{"compound": "C14 ZrAl2", "space_group": "P63/mmc", "experimental value": "melting point = 1897 K", "method": "PET-OMat corrected by PBE, by thermodynamic integration", "melting point by a potential corrected by DFT [K]": 1834, "heat of fusion by a potential corrected by DFT [kJ/mol]": 91.5, "change of volume on melting by a potential corrected by DFT [%]": 9.3}